| composition | unit-cell volume [Å³], experimental |
|---|---|
| FeCr2O4 (chromite, Fd-3m, Z = 8) | 580.9 |
| Cr5Ge3 (D8m, I4/mcm, Z = 4) | 425.3 |
| Cu2ZnGeSe4 (stannite, I-42m, Z = 2) | 349.3 |
| CoH8C3N2O6 (P212121, 80 atoms per cell, 200 K, diffraction) | 803.8 |
| CsAuSe (Cmcm, 12 atoms per cell, diffraction) | 424.1 |
| PI3 (hexagonal, P63, 8 atoms per cell, single crystal) | 318.4 |
| RbLiB4O7 (P212121, Z = 8, 293 K, diffraction) | 1248 |
| MgO (Fm-3m, Z = 4, diffraction) | 75.15 |
| CeNi5 (P6/mmm, 6 atoms per cell, diffraction) | 81.74 |
| Ag3O (P-31m, 8 atoms per cell) | 121.3 |
| Cu2HgGeS4 (stannite, I-42m, Z = 2, 300 K) | 318 |
| FeSe2 (pyrite, Pa-3, 12 atoms per cell, synthesized under high pressure) | 193.4 |
| LiCa2InGe2 (Pnma, 24 atoms per cell, 223 K, diffraction) | 543.9 |
| MnSbPt (F-43m, Z = 4, diffraction) | 238.3 |
| KI (Fm-3m, 8 atoms per cell, single crystal) | 352.6 |
| AgGd (CsCl type, Pm-3m, Z = 1, 298 K) | 48.59 |
| AuLiSb (ordered ternary Zintl phase, fcc, F-43m, 12 atoms per cell) | 253.4 |
| YNiAl (P-62m, Z = 3, polycrystal, powder X-ray diffraction) | 164.6 |
| Ti3Mn2O8 (ordered spinel, P4332, Z = 4, X-ray diffraction) | 609.8 |
| SrTl (CsCl type (B2), Pm-3m, 2 atoms per cell, X-ray diffraction) | 65.55 |
| EuIn2As2 (hexagonal, P63/mmc, 10 atoms per cell) | 274 |
| ZnFe2O4 (spinel, Fd-3m, Z = 8, powder, fine-grained, crystallites about 60 nm) | 601.6 |
| NdFe4Cu3O12 (Im-3, Z = 2, 100 K, diffraction) | 402.4 |
| Gd2Ni7 (R-3m, hexagonal axes, Z = 6, diffraction) | 770 |